First-principles data

Task: estimate the evGW0@r2SCAN result for AgLi2LaP2 (P-3m1) (+3% uniaxial strain along [0001]).
Answer: calculated VBM–CBM gap 0.59 eV

Task: estimate the r²SCAN result for the Mn-Co-Zn compound MnCo2Zn (No. 44).
Answer: product of resistivity and electron mean free path along the least favourable axis 12.9 ×10⁻¹⁶ Ω m² and transport spin polarisation 90 %

Task: estimate the r2SCAN + SOC result for Dy2NiAs2 (dysprosium nickel arsenide) (No. 194) (remark: The undoped crystal's own electrons and holes change the coefficient by 10 μV/K or more up to 10²¹ per cm³ at 300 K, up to 10²¹ at 600 K and up to 10²¹ at 900 K, and the second set's often at heavier doping and lower temperature too. Those values, of which some even have their sign reversed, hang on the overlap, and on giving electrons and holes the same relaxation time. r2SCAN can close a real gap. In the DFT code and without spin-orbit coupling, HSE06 gives these bands no gap).
Answer: undoped Seebeck coefficient at 300 K in the density-of-states scattering model 12 μV/K, undoped Seebeck coefficient at 600 K in the density-of-states scattering model 13 μV/K and undoped Seebeck coefficient at 900 K in the density-of-states scattering model 11 μV/K

Q: What does r2SCAN+rVV10 give for Y10Os2Br15 (P-1)?
A: The saturation magnetization is 0.014 T and the DOS spin polarization at EF is -6 %.

Q: What does r²SCAN give for triclinic Mg2B2O5?
A: The E_above_hull is 0.0 meV per atom, the cohesive energy per atom is 6.18 eV atom⁻¹ and the theoretical density is 2.92 g cm⁻³.
As measured, it has a density of 2.92 g/cm³ (triclinic).

Q: What does perturbation theory (r2SCAN) give for Sr2SbBr (No. 166)?
A: The high-frequency dielectric constant used as input to AMSET is 5.7.

Q: What does r2SCAN+rVV10 give for RbFeCrTe3 (P21/m)?
A: The Fe 3d partial density of states at the Fermi level per eV per Fe atom is 0.38, the Cr 3d partial density of states at the Fermi level per eV per Cr atom is 0.080, the Te 5s partial density of states at the Fermi level per eV per Te atom is 0.003 and the Te 5p partial density of states at the Fermi level per eV per Te atom is 0.19.

Task: estimate the r2SCAN+rVV10 and r2SCAN result for In2AlSb3 (indium aluminum antimonide) (No. 119).
Answer: second-order elastic constant C11 88.8 GPa, second-order elastic constant C12 22.5 GPa, second-order elastic constant C13 38.4 GPa, second-order elastic constant C33 71.8 GPa, second-order elastic constant C44 32.6 GPa and second-order elastic constant C66 17.1 GPa

Q: What does r2SCAN with independent particles and r2SCANh's gap give for Pb5Bi2Te8 (lead bismuth telluride) (No. 164) (gap: own, wavelength: 589, thickness: 500)?
A: The spread of the absorption onset energy E_onset between polarisations is 0.13 eV, the optical absorption coefficient α at 589 nm is 43.41 per μm, the maximum theoretical power conversion efficiency (PCE) of a solar absorber layer 500 nm thick is 28.6 % and the ion-clamped dielectric constant within the independent-particle approximation (IPA) is 20.50.

Task: estimate the HSE result for Y2PdSi2 (C2/m).
Answer: maximum magnitude of the atomic-sphere moment μ(Y) 0.17 μ_B

Task: estimate the vdW-DF2 result for Si-wadeite (K2Si4O9).
Answer: formation energy per atom -2.77 eV atom⁻¹
When K2Si4O9 (P-1) is measured, the formation enthalpy is -4310 kJ/mol (298 K, thermochemical tables).

Task: estimate the r2SCAN shifted to the HSE06 gap result for CaZr2IrO8 (calcium zirconium iridium oxide) (No. 65).
Answer: calculated onset–gap separation (E_onset − E_gap) 0.16 eV, optical absorption edge at 10 μm⁻¹ (direct transitions only) 2.00 eV, direct optical absorption coefficient α at λ = 589 nm 19 per μm and ideal solar cell efficiency η (thickness L = 0.5 μm, direct absorption) 24.3 %

Task: estimate the r²SCAN result for PbSnSSe (No. 160) (+2.4% biaxial strain parallel to (0001), zero out-of-plane strain) (remark: doubtful: the cells may differ in a second way, such as a distortion that only some of them made, so their differences needn't come from the stated change).
Answer: lowest ω_opt(Γ) (< 0 if imaginary) -42.36 cm⁻¹

Task: estimate the r²SCAN result for CsRb(IO3)2 (No. 6).
Answer: E_above_hull 3 meV per atom, cohesive energy per atom 3.11 eV atom⁻¹, theoretical density 4.79 g cm⁻³ and formation energy with SOC -0.997 eV atom⁻¹

Q: What does HSE give for Rb2CuCl2F4 (I4/mmm)?
A: The calculated VBM–CBM gap is 2.65 eV.

Q: What does r²SCAN give for RbScCdF6 (rubidium scandium cadmium fluoride) (No. 149)?
A: The lowest ω_opt(Γ) (< 0 if imaginary) is 65.08 cm⁻¹.

Task: estimate the r²SCAN result for Sc6Mg5Ag (Cmmm) (remark: metallic, and in good metals electrons carry most of the heat).
Answer: ratio of bulk modulus to shear modulus 1.64, longitudinal speed of sound 5.75 km s⁻¹, transverse sound velocity 3.33 km s⁻¹, Debye-averaged speed of sound 3.70 km s⁻¹, Debye temp. 389 K and minimum lattice thermal conductivity 0.86 W/(m K)

Q: What does r²SCAN give for a (10-10) slab of Pt-In compound Pt3In2 (No. 194) (terminated by Pt2In3 over 4 Pt)?
A: The E_vac − EF is 4.43 eV.

Q: What does SCAN+rVV10 give for Li2SnGeS4 (Cm) (-1% biaxial strain in the (100) plane)?
A: The electron band mass is 0.49 m₀.

Task: estimate the r²SCAN result for LaScP2 (lanthanum scandium phosphide) (No. 166).
Answer: first-neighbor distance r(Sc–P) 2.74 Å and first-neighbor distance r(La–P) 2.96 Å

Task: estimate the r2SCAN+U result for Ca2CrSbO6 (No. 11).
Answer: √⟨u²⟩ per Cartesian component for Ca at 0 K 0.047 Å, √⟨u²⟩ per Cartesian component for Cr at 0 K 0.036 Å, √⟨u²⟩ per Cartesian component for Sb at 0 K 0.027 Å and √⟨u²⟩ per Cartesian component for O at 0 K 0.055 Å

Task: estimate the HSE result for the Hf-Sr pair (Hf_{La}–Sr_{La}) in A-La2O3.
Answer: transition level ε(+1/0) measured from the VBM 0.76 eV, transition level ε(+1/0) measured down from the CBM 4.55 eV, transition level ε(0/−1) measured from the VBM 4.79 eV, transition level ε(0/−1) measured down from the CBM 0.51 eV, transition level ε(−1/−2) measured from the VBM 4.98 eV and transition level ε(−1/−2) measured down from the CBM 0.33 eV

Q: What does r²SCAN give for YMg4Ag5 (P4/mmm)?
A: The DOS(EF) is 0.36 per eV per atom.

Task: estimate the HSE06 + SOC result for electrons in PbTaF7 (P21/m).
Answer: S (900 K, doping 1e+18 cm⁻³) -743 μV/K, S (900 K, doping 1e+19 cm⁻³) -544 μV/K, S (900 K, doping 1e+20 cm⁻³) -347 μV/K and S (900 K, doping 1e+21 cm⁻³) -155 μV/K

Task: estimate the r2SCAN+rVV10 with HSE06 band edges result for an orthorhombic NdGaO3 (001)/perovskite LaRhO3 (100) junction (remark: 4f levels left out).
Answer: valence band offset of the film with respect to the substrate -1.63 eV and conduction band offset of the film with respect to the substrate 1.89 eV

Task: estimate the r²SCAN result for the Nb-W-Mo compound Nb3W2Mo4 (No. 164).
Answer: formation energy per atom -0.11 eV atom⁻¹

Q: What does HSE give for Li4WO5 (lithium tungsten oxide) (No. 2)?
A: The calculated VBM–CBM gap is 5.07 eV.
In experiments on Li4WO5 (P-1), the optical gap is 4.12 eV (powder, absorption onset in UV-Vis diffuse reflectance).

Task: estimate the TASK result for ZnP2 (zinc phosphide) (No. 33).
Answer: median of the optical transition energies 5.537 eV

Task: estimate the r²SCAN result for the Mg-Au-Al compound Mg6AuAl2 (No. 189).
Answer: unscreened Drude plasma frequency ħω_p 5.42 eV, minimum unscreened plasma energy over polarizations 4.91 eV, lowest plasmon energy 11.47 eV, plasmonic quality factor −ε1/ε2 at 633 nm 1.1, percentage of solar radiation absorbed by an opaque slab 20 % and T_lum (film thickness 10 nm) 15 %

Task: estimate the r²SCAN result for CaY5Zn6 (Cmmm).
Answer: unscreened Drude plasma frequency ħω_p 3.79 eV, minimum unscreened plasma energy over polarizations 3.38 eV, lowest plasmon energy 12.59 eV, percentage of solar radiation absorbed by an opaque slab 46 %, T_lum (film thickness 10 nm) 28 % and hyperbolic bandwidth 0.00 eV

Q: What does HSE give for Sr4Au2N (strontium gold nitride) (No. 139)?
A: The average DOS within approximately ±0.2 eV of the Fermi level is 0.369 states/eV per atom.

Task: estimate the r2SCAN+rVV10 result for Fr2KInSb2 (francium potassium indium antimonide) (No. 72).
Answer: K 3p orbital occupancy per atom 6.0, DOS-weighted average of E − E_VBM over occupied K 3p states -14.66 eV, In 5s orbital occupancy per atom 1.2, DOS-weighted average of E − E_VBM over occupied In 5s states -5.18 eV, In 5p orbital occupancy per atom 1.9 and Sb 5s orbital occupancy per atom 1.7